Simulation summary

Compound  Symmetry  Case  Method  Remark  Computed band gap [eV]  observed
TiO(IO3)2  Cmc21  -  r²SCAN+rVV10  -  2.82  -
cubic double perovskite Ba2ScTaO6  -  -  GW (G₀W₀@r²SCAN)  -  5.21  band gap = 4.66 eV (powder, diffuse reflectance)
NaTl2LuF6  C2/m  -  r2SCAN  -  4.74  -
cesium hexachlorocerate(IV) (Cs2CeCl6)  P-3m1  -  HSE06  -  3.21  -
6H-lead iodide  -  -  DD-r²SCANH with spin-orbit coupling  -  2.54  PbI2 (hexagonal, P-3m1): band gap = 2.3 eV (300 K, direct)
K3AlO3  C2/m  -  HSE06  -  4.60  -
lithium hydroxide (LiOH)  P4/nmm  -  HSE06  -  6.04  -
copper zinc germanium sulfide (Cu2ZnGeS4)  P-42m  -  HSE06  -  1.00  Cu2ZnGeS4 (orthorhombic, Pmn21): band gap = 2.2 eV
CuAlSn2P4  I-42m  -  DD-r²SCANH with spin-orbit coupling  -  1.05  -
MgH(BH4)  P3m1  -  r²SCANh  -  5.68  -
ZrOSe  R-3m  -  r²SCAN+rVV10  -  1.49  -
potassium dichloroargentate (KAgCl2)  P63mc  -  r²SCAN+rVV10  -  3.13  -
neodymium aluminate (NdAlO3)  R-3c  -  r2SCAN  4f levels left out  4.76  -
sodium bismuth fluoride (NaBiF4)  R-3m  -  HSE06@PBE  -  6.00  -
cubic magnesium germanide  -  -  HSE06  -  0.52  band gap = 0.57 eV (CaF2 type, indirect, optical)
bismuth niobate (BiNbO4)  P2/c  -  PBE  -  2.26  BiNbO4 (phase not stated): band gap = 3.5 eV
w-boron nitride  -  -  HSE06  -  6.56  BN (phase not stated): band gap = 6.4 eV (300 K, indirect)
CeFe8Al4  I4/mmm  -  r2SCAN  -  0.00  -
rock salt manganese telluride  -  -  HSE06  -  0.94  MnTe (P63/mmc): band gap = 1.27 eV
rock-salt HfN  Fm-3m  -  optB88-vdW  -  0.00  band gap = 0 eV (a metal, no gap)
copper (Cu)  -  (001) in-plane biaxial strain of -0.75%  r2SCAN  -  0.00  unstrained Cu (Fm-3m): band gap = 0 eV (a metal, no gap)
Ga2AlAs3  I-4m2  -  HSE06@PBE  -  1.61  -
ZrPtGe  F-43m  -  LDA  -  1.29  -
CsTaS3  Pnma  -  HSE06  -  1.95  -
Al4GeAs4O18  Cmm2  -  GW (G₀W₀@r²SCAN)  -  3.97  -
RhSn4  Pmma  -  r2SCAN  -  0.00  -
antifluorite potassium selenide  -  -  HSE06  -  3.01  -
Sr4TeS3  Pm-3m  -  GW (G₀W₀@PBE)  -  3.37  -
MgZn4S5  R3m  -  PBE0  -  4.15  -
ZnCd3Te4  P-43m  -  LDA  -  0.72  -
GaAlN2  R-3m  -  PBEsol  -  2.28  -
TlPb2InS4  Cmmm  -  HSE06  -  0.69  -